{"formula": "MnCo3O8", "sg": "P63mc", "xc": "r2SCAN+U", "maximum local spin magnetic moment μ_spin within a sphere [μB]": 2.63, "splitting between spin-up and spin-down bands averaged over the top 1 eV of filled states [eV]": 0.012, "average spin splitting in the lowest 1 eV of unoccupied states [eV]": 0.011, "energy by which the best altermagnetic configuration is favored over the best non-altermagnetic one [meV per magnetic atom]": 2.1}
{"formula": "CuNiS2", "sg": "P-4m2", "xc": "DFT (r2SCAN)", "maximum local spin magnetic moment μ_spin within a sphere [μB]": 0.95}
{"formula": "BCAO", "sg": "P-1", "xc": "r2SCAN+U", "maximum local spin magnetic moment μ_spin within a sphere [μB]": 2.57, "experiment": "BaCo2(AsO4)2 (R-3): ordered moment 2.5 μB (single crystal, for Co, 1.8 K, VSM)"}
{"formula": "FeOHBr", "sg": "C2/m", "xc": "r2SCAN+U+rVV10", "maximum local spin magnetic moment μ_spin within a sphere [μB]": 3.43}